{"compound": "trigonal Zr2Co3Al", "space_group": "P-3m1", "method": "DFT (r2SCAN)", "D_calc [g cm⁻³]": 7.22, "E_compound − E_competing phases [meV/atom]": 25, "cohesion energy [eV atom⁻¹]": 5.28, "DOS at the Fermi level [per eV per atom]": 0.32}
{"compound": "rhombohedral Co2PtCu4", "space_group": "R3m", "method": "EAM (force field)", "lowest optical phonon frequency at Γ (imaginary shown as negative) [cm^-1]": 39.17}
{"compound": "cubic NaSbTe2", "space_group": "Fd-3m", "method": "r2SCAN, of the electrons alone, at long wavelengths", "optical index n": 3.727, "optical birefringence": 0.000}
{"compound": "monoclinic MgSiO2(OH)2", "space_group": "P2_1/c", "method": "HSE06+D3", "calculated bandgap [eV]": 7.51}
{"compound": "monoclinic KVMoO6", "space_group": "Cm", "method": "G0W0 from r2SCAN", "calculated smallest vertical QP gap minus fundamental QP gap (G₀W₀ without e–h interaction) [eV]": 0.04}
{"compound": "triclinic Na2Li4Br3Cl3", "space_group": "P1", "method": "DFT (r2SCAN)", "formation energy [eV atom⁻¹]": -1.90}
{"compound": "rhombohedral TiNi2ZnSb2", "space_group": "R3m", "method": "DFT (r2SCAN)", "D_calc [g cm⁻³]": 7.66, "E_compound − E_competing phases [meV/atom]": 10, "cohesion energy [eV atom⁻¹]": 3.89, "DOS at the Fermi level [per eV per atom]": 0.15}
{"compound": "SiSSe", "system": "isolated sheet, 2L, θ = 180°, Se atop Si", "method": "PBE+D3(BJ)", "interlayer binding energy E_b of the two sheets [J/m2]": 0.340}
{"compound": "monoclinic Sr2MnFeO6", "space_group": "Cc", "method": "r2SCAN+U", "V/N [A^3/atom]": 11.9}
{"compound": "monoclinic CuMn2F6", "space_group": "P2_1/c", "method": "r2SCAN+U", "remark": "the magnetic order is undecided", "largest site-resolved magnetic moment [μB]": 4.16, "net magnetization [T]": 0.00, "energy advantage of parallel spin alignment over the best alternative arrangement [meV per magnetic atom]": -54.5}
{"compound": "orthorhombic K2Li3InTe4", "space_group": "Pmc2_1", "method": "HSEsol", "magnetization M [Bohr magnetons per atom]": 0.00}
{"compound": "trigonal RuPo2", "space_group": "P-31m", "method": "r2SCAN+rVV10", "elastic shear modulus [GPa]": 59, "Young modulus [GPa]": 148}
{"compound": "trigonal cesium bismuth bromide (Cs3Bi2Br9)", "space_group": "P-3m1", "system": "temperature: 300, bands: hse06, carriers: holes, doping: 19", "method": "derived from HSE06 and from r2SCAN's bands fitted to HSE06's (with spin-orbit coupling)", "calculated electronic band gap E_g with SOC included [eV]": 2.23, "experiment": "optical gap 2.46 eV (layered vacancy-ordered perovskite, powder, UV-vis reflectance)"}
{"compound": "monoclinic ordered Hf0.5Zr0.5SSe", "space_group": "Cm", "system": "isolated sheet, 1 monolayer", "method": "PBE+D3(BJ)", "energy of cleavage [J/m2]": 0.41}
{"compound": "tetragonal SrCaPBr", "space_group": "P4/mmm", "method": "DFT (PBEsol)", "remark": "doubtful", "elastic tensor component C44 [GPa]": 16.59, "Poisson's ratio from the Hill-averaged bulk and shear moduli": 0.256, "aggregate compressional wave velocity V_P [km/s]": 4.633, "polycrystalline shear wave velocity [km/s]": 2.655, "Debye temperature from elastic wave velocities [K]": 291.8}
{"compound": "tetragonal YZrSb", "space_group": "I4/mmm", "method": "DFT (r2SCAN)", "D_calc [g cm⁻³]": 6.57, "cohesion energy [eV atom⁻¹]": 5.06, "DOS at the Fermi level [per eV per atom]": 0.92}